Calculated properties

| Formula | Space group | System | Method | Result | expt. |
|---|---|---|---|---|---|
| NaHf3N4 | R-3m | element: Na | PET-MAD, harmonic (on a structure that the potential relaxed and DFT didn't) | ratio of the lowest phonon gap's upper edge to its lower (1 if there is no gap) by a learned potential 1.27; zero-point energy by a learned potential 58.8 meV per atom; vibrational entropy at 298 K by a learned potential 178.4 J/(mol K); harmonic heat capacity at 298 K by a learned potential 160.0 J/(mol K); mean frequency of Na's vibrations by a learned potential 209 cm⁻¹; root-mean-square displacement of Na along one axis at 298 K by a learned potential 0.096 Å | - |
| B2 CoGa | Pm-3m | - | DFT (PBEsol) | mean linear thermal expansion coefficient at 300 K 11.74 10⁻⁶/K; mean Grüneisen parameter at 300 K 2.089; heat capacity at constant pressure at 300 K 48.06 J/(mol K); entropy at 298.15 K 58.18 J/(mol K) | - |
| IK | Fm-3m | - | DFT (LDA) | mean linear thermal expansion coefficient at 300 K 33.35 10⁻⁶/K; mean Grüneisen parameter at 300 K 1.571; heat capacity at constant pressure at 300 K 51.42 J/(mol K); entropy at 298.15 K 101.48 J/(mol K) | linear thermal expansion coefficient 40 10⁻⁶/K (NaCl structure, 283 K, dilatometer), Grüneisen parameter 1.41, heat capacity 52.93 J/(mol K) (298 K), standard entropy 106.32 J/(mol K) (298.15 K) |
| Al8OsRu3 | Immm | - | DFT (PBEsol) | mean linear thermal expansion coefficient at 300 K 8.050 10⁻⁶/K; mean Grüneisen parameter at 300 K 1.712; heat capacity at constant pressure at 300 K 262.1 J/(mol K); entropy at 298.15 K 268.4 J/(mol K) | - |
| ScAu2In | Fm-3m | - | DFT (PBEsol) | lowest optical phonon at the zone centre (negative if imaginary) 72.80 cm⁻¹; mean linear thermal expansion coefficient at 300 K 14.97 10⁻⁶/K; mean Grüneisen parameter at 300 K 2.484; heat capacity at constant pressure at 300 K 101.36 J/(mol K); entropy at 298.15 K 186.56 J/(mol K) | - |
| SnF4 | I41/amd | - | r²SCAN+rVV10, harmonic | ratio of the lowest phonon gap's upper edge to its lower (1 if there is no gap) by r2SCAN 1.05; zero-point energy by r2SCAN 58.4 meV per atom; vibrational entropy at 298 K by r2SCAN 108.5 J/(mol K); harmonic heat capacity at 298 K by r2SCAN 100.5 J/(mol K) | SnF4 (I4/mmm): standard entropy 115 J/(mol K) (298.15 K) |
| YPdP | P63/mmc | at: A | PBEsol, harmonic, at constant volume | harmonic heat capacity at 298 K by PBEsol 69.6 J/(mol K) | - |
| Al2As4MgSn | I-4 | temperature: 300 | self-consistent phonons (a learned potential corrected by r²SCAN, on DFT's structure as the potential relaxed it when warm) | vibrational free energy at 300 K by SCPH in a potential corrected to r2SCAN -9.9 meV per atom; vibrational entropy at 300 K by SCPH in a potential corrected to r2SCAN 244.0 J/(mol K); temperature from which it is stable by SCPH in a potential corrected to r2SCAN 0.0 K | - |
| LaNi2Rh2Si | Cmmm | - | PBEsol, harmonic, at constant volume | harmonic heat capacity at 298 K by PBEsol 139.2 J/(mol K) | - |
| Li2MgPb | Fm-3m | - | DFT (PBEsol) | lowest optical phonon at the zone centre (negative if imaginary) 131.7 cm⁻¹; mean linear thermal expansion coefficient at 300 K 32.82 10⁻⁶/K; mean Grüneisen parameter at 300 K 1.611; heat capacity at constant pressure at 300 K 95.24 J/(mol K); entropy at 298.15 K 131.44 J/(mol K) | - |
| rocksalt NSc | - | - | r²SCAN, harmonic | vibrational entropy at 298 K by r2SCAN 30.2 J/(mol K); lowest phonon among the waves that double the cell (negative if imaginary) by r2SCAN 212 cm⁻¹; highest phonon at Γ without the LO shift by r2SCAN 300 cm⁻¹; mean phonon frequency by r2SCAN 381 cm⁻¹; zero-point energy by r2SCAN 70.9 meV per atom; most imaginary phonon (negative, or 0 if there is none) by r2SCAN 0 cm⁻¹ | standard entropy 7.1 cal/(mol K) (298 K); NSc (Fm-3m): highest zone-centre phonon 340.7 cm⁻¹ (film, spectroscopic ellipsometry) |
| AgBaFTe | P4/nmm | - | DFT (PBEsol) | lowest optical phonon at the zone centre (negative if imaginary) 34.39 cm⁻¹; mean linear thermal expansion coefficient at 300 K 20.60 10⁻⁶/K; mean Grüneisen parameter at 300 K 1.730; heat capacity at constant pressure at 300 K 99.56 J/(mol K); entropy at 298.15 K 174.00 J/(mol K) | - |